Computed values

Ba(IO₃)₂·H₂O (space group C2/c) / r2SCANh / volume 15 A^3/atom; vs measured: volume 14.91 Å³/atom (diffraction)
GaAl₃N₃As (space group R3m) / vdW-DF3-opt1 / volume 13 A^3/atom
Zn₂TiO₄ (zinc orthotitanate) (space group C2/m) / r2SCAN / dNN(Zn–O) 1.88 Å / dNN(Ti–O) 1.96 Å
Lu₆WO₁₂ (space group R3̄), Zr incorporated on the Lu sublattice (Zr_Lu), in the growth that favours it most / r2SCAN with HSE06 band edges (remark: further charges may be stable) / defect formation energy E^f for a mid-gap Fermi level -1.05 eV
Li₁₀B₁₄O₂₅Cl₂ (space group F23) / r2SCAN shifted to the HSE06 gap / direct absorption onset at α = 10 μm⁻¹ 9.23 eV / linear absorption coefficient (direct transitions, 589 nm) 0.00 per μm / photovoltaic efficiency limit of a 0.5 μm film from direct optical transitions 0.0 %
LiCaGdS₃ (space group C2/m) / r2SCAN / me* (DOS) 0.51 m0 / conduction-band effective DOS at 300 K 9.1e+18 cm^-3 / ΔE to next CB (same spin) 0.86 eV / hole effective mass 1.2 m0 / m*_DOS,h 3.1 m0 / effective density of states in the valence band at 300 K 1.3e+20 cm^-3
CoNi₃Si₈ (space group Pm3̄m), -2.25% uniaxial strain along [110], other dimensions held / LDA / N(E) within ~0.4 eV of EF 0.162 states/eV per atom / strain energy per atom 6.300 meV/atom / uniaxial stress (tension positive) -7.270 GPa
Cu₇ZnSi₂ (space group I4/mmm) / r2SCAN / width of the hyperbolic frequency range 0.00 eV / interband ε2 averaged over 800–2500 nm 39
ZrTi₂AlB (space group P4/mmm) / HSE06 / lowest Γ-point phonon frequency excluding acoustic modes (imaginary reported as negative) 169.2 1/cm
C₁₇H₁₆N₂O₅ (space group Cc) / r2SCAN+rVV10 / calculated band gap 1.6 eV
largely disordered Au₃Re/a-ZrO₂ interface, interfacial oxygen 7 nm⁻² / r2SCAN with HSE06 band edges (remark: a learned potential made the glass; doubtful) / hole barrier height 1.997 eV
neodymium aluminate perovskite (space group R3̄c) / r2SCAN / bulk modulus 209 GPa
In₂TeS₄ (space group I4/m) / r2SCAN+rVV10 / modulus of rigidity 18 GPa / E-modulus 45 GPa
wurtzite zinc sulfide, +2% biaxial strain in the (10-10) plane, other dimensions held / LAK / calculated band gap 3.0 eV; vs measured: unstrained ZnS (2H, P63mc): band gap 3.91 eV (2 K, gap at Gamma)
ScGa₂Al₆ (space group C2/m) / r2SCAN / bare plasma frequency ωpl 6.53 eV / rms electron group velocity at EF 7.88 ×10⁵ m/s / bulk resistivity × electron mean free path 9.94 ×10⁻¹⁶ Ω m² / ωp,min 5.82 eV / maximum plasma frequency 7.32 eV / product of bulk resistivity and mean free path (ρ0λ) along the optimal axis 8.48 ×10⁻¹⁶ Ω m²
La₂LiZnSi₂ (space group P6̄m2) / PBEsol / N(E) within ~0.2 eV of EF 0.541 states/eV per atom / Hill-averaged shear modulus GH 44.97 GPa / Young's modulus (Voigt–Reuss–Hill average) 111.0 GPa / C11 146.1 GPa / C12 28.94 GPa / C13 52.02 GPa
MgBeSi₂P₄ (space group I4̄) / PET-OMAD-S (machine-learned potential) / θD from the mean sound velocity 535.8 K
Pt₂Mg₃ (space group P3̄m1) / PET-OMat-S (machine-learned potential) / formation energy per atom -0.7 eV/atom
LaMgTl (space group P-62m) / r2SCAN (remark: metallic, and in good metals electrons carry most of the heat) / K/G 1.46 / longitudinal wave speed cL 3.70 km s⁻¹ / shear-wave speed cs 2.21 km s⁻¹ / vm 2.45 km s⁻¹ / θD 238 K / minimum lattice contribution to the thermal conductivity 0.48 W m-1 K-1
RuMo2Se4 (space group P-1) / r2SCAN / single-crystal elastic constant C45 0.3 GPa / single-crystal elastic constant C46 -0.5 GPa / single-crystal elastic constant C56 -0.4 GPa
C₂₀H₂₀Cl₄CuN₁₄ (space group P1̄) / r2SCAN+rVV10 / n(H 1s) per atom summed over filled states 0.6 / mean energy of the filled hydrogen 1s states measured from the valence band edge -6.14 eV / n(Cl 3p) per atom summed over filled states 5.3 / mean energy of the filled chlorine 3p states measured from the valence band edge -2.51 eV
SrBiBSe₄ (space group C2/m) / r2SCAN+rVV10 / average net Bader charge per Sr atom 1.56 e / average net Bader charge per Bi atom 1.08 e / average net Bader charge per B atom 1.09 e / average net Bader charge per Se atom -0.94 e
Al₂WO₆ (space group P3̄1m) / PBEsol / C13 169.5 GPa / C33 429.9 GPa / C44 219.1 GPa / ν (Hill average) 0.226 / longitudinal wave velocity of the polycrystalline aggregate 8.607 km s⁻¹ / isotropic aggregate VS 5.119 km s⁻¹
MgWO₄ (magnesium tungstate) (space group C2/c) / r2SCAN / energy above hull (E_hull) 92 meV/atom / energy of cohesion 6.07 eV/atom / mass density 6.62 g/cm³ / formation energy with SOC -2.553 eV/atom; vs measured: MgWO4 (P2/c): formation enthalpy -366.3 kcal/mol (298 K); MgWO4 (monoclinic, P2/c): density 6.8 g/cm³